DFT results

AgBI4 (Aea2) | HSE06 | computed band gap: 3.4 eV
CsTlBiBr5 (Ima2) | r2SCAN+rVV10 | computed band gap: 2.6 eV
BaAl2Si2 (P-3m1) | r²SCAN | computed band gap: 0.0 eV
MnNiF4 (Cmmm) | r²SCAN | computed band gap: 1.6 eV
clausthalite (PbSe), (0 0 1) surface, d_slab = 9.3 Å | HSE06 | computed band gap: 1.2 eV [lab value: bulk PbSe (Fm-3m): band gap 0.27 eV (approximate)]
KHfO2F (P4/mmm) | HSEsol | computed band gap: 4.6 eV
NbMoSSe3 (P3m1) | rVV10 | computed band gap: 0.0 eV
LiGaO2 (P4/mmm), under uniaxial strain of +1.6% in the [001] direction, other dimensions fixed | HSE06@PBE | computed band gap: 2.9 eV [lab value: unstrained LiGaO2 (Pna21): band gap 5.6 eV (powder, optical band gap)]
Hf2VB6 (R-3m) | PBE | computed band gap: 0.0 eV
K4BeTe3O12 (R-3m) | r²SCAN | computed band gap: 1.8 eV
CsTlTeS2 (Cc) | DD-RSH-CAM with spin-orbit coupling | computed band gap: 2.2 eV
LaNiBN (P4/nmm) | PBE | computed band gap: 0.0 eV [lab value: band gap 0 eV (a metal, no gap)]
LiZn2BO4 (Pnma) | r²SCAN | computed band gap: 3.5 eV
SrMg2N2 (P-3m1), -0.8% biaxial strain parallel to (0001) | PBEsol | computed band gap: 1.9 eV
Sr2ZnN2 (I4/mmm) | PBE0@PBE | computed band gap: 2.4 eV
TiGeSi2N4O2 (P1) | HSE06 | computed band gap: 4.2 eV
InGaAlP3 (P3m1), uniaxially strained by +1.6% along [0001] | LDA | computed band gap: 1.1 eV
GaAl2P3(11-20) slab (P3m1), d_slab = 9.6 Å | LDA | computed band gap: 0.9 eV
ordered Hg0.5Zn0.5Te (R3m) | PBEsol | computed band gap: 0.0 eV
Na2TiO3 (C2/c) | evGW0 | computed band gap: 6.9 eV
rock-salt YAs, -4.5% biaxial strain parallel to (001) | PBEsol | computed band gap: 0.0 eV
AlGeSe (R-3m) | HSE06 | computed band gap: 1.4 eV
Na2AgCu3Cl6 (P31m) | PBE+D4 | computed band gap: 0.8 eV
Ba4Y2ScInSe10 (Cm) | HSE06 | computed band gap: 2.4 eV